compound, source, unit cell volume [Å³]
"Mg24Y5 (A12, I-43m, Z = 2)", experimental, 1443
"Al2La (C15 Cu2Mg type, Fd-3m, Z = 8)", experimental, 540.3
"Ta2Si (Al2Cu type, tetragonal, I4/mcm, 12 atoms per cell)", experimental, 191
"KLaSe2 (R-3m, hexagonal axes, Z = 3, powder X-ray diffraction)", experimental, 382.9
"Er4CdNi (F-43m, Z = 16, Guinier powder X-ray diffraction)", experimental, 2370
"N4H22CuC6O8 (P-1, Z = 1, 180 K, diffraction)", experimental, 325.1
"NiFe3N (cubic, Pm-3m, Z = 1, 293 K)", experimental, 54.44
"Si3N4 (β, P63/m, Z = 2)", experimental, 146.5